Computed values

| Compound | Symmetry | Case | measured | Theory | Remark | Result |
|---|---|---|---|---|---|---|
| C2/m BiSe2(10-1) on P42/nmc Zn3P2(101) | - | - | - | r2SCAN+rVV10 | - | work of separation 0.83 J/m^2; minimum interfacial distance 2.30 Å |
| orthorhombic Y4AsBiSb2 | Cmmm, orthorhombic | (001) biaxial strain, ε = -3.6% | - | r2SCAN+SOC | - | volume 27.5 Å3/atom |
| wurtzite-derived Zn3WN4 | - | W vacancy defect (VW) | - | r2SCAN with HSE06 band edges | further charges may be stable | unpaired electron count at charge -4 2 |
| trigonal NaInS2 | P-3m1, trigonal | - | NaInS2 (R-3m): volume 20.76 Å³/atom (diffraction) | PET-MAD-S 1.6 (machine-learned potential) | - | volume 21.2 Å3/atom |
| Pnma InSbS3(001) with a Fm-3m Al(100) overlayer | - | - | - | r2SCAN+rVV10 | - | minimum interfacial distance 2.26 Å; dipole-induced potential shift at the interface -0.830 eV |
| tetragonal Sc2Rh4CdAl | P4/mmm, tetragonal | - | - | MACE-MPA-0 (machine-learned potential) | - | compression modulus 153 GPa |
| amorphous tin tungsten magnesium oxide (W/(Sn+W+Mg) = 0.16, Mg/(Sn+W+Mg) = 0.13) | - | - | - | r2SCAN+rVV10 | a learned potential made the glass | average Born dynamical charge of magnesium 2.24 e; average Born dynamical charge of oxygen -2.02 e; average Born dynamical charge of tin 4.16 e; average Born dynamical charge of tungsten 5.20 e |
| C12H16Cl2AuN4O2 | P-1 | -1.6% biaxial strain in the (001) plane | - | r2SCAN | doubtful: the average over energy may be far from the value at the Fermi level itself, and can even change the other way | electronic DOS in a window of about ±0.4 eV centered on the Fermi energy 0.073 states/eV per atom |
| cubic Ba2TiSnO6 | Fm-3m, cubic | - | - | r2SCAN | - | volume 13.4 Å3/atom |
| hexagonal Cd(SH)I | P6_3mc, hexagonal | - | - | r2SCAN+rVV10 | - | ΔHf -0.51 eV atom⁻¹ |
| SrMgAg2 | P63/mmc | - | - | r2SCAN | - | Drude plasma frequency 5.58 eV; Fermi velocity vF (rms) 8.32 ×10⁵ m/s; resistivity–mean free path product (ρλ) 13.9 ×10⁻¹⁶ Ω m²; lowest plasma frequency ωp 4.21 eV; maximum plasma frequency 6.15 eV; ρ × λ (best axis) 11.8 ×10⁻¹⁶ Ω m² |
| monoclinic Cu4BeZnGe2Se6Te2 | Pm, monoclinic | (001) biaxial strain, ε = +0.8% | - | BEEF-vdW | - | total energy per atom referenced to zero strain 0.927 meV atom⁻¹; average in-plane stress (tensile positive) 0.811 GPa |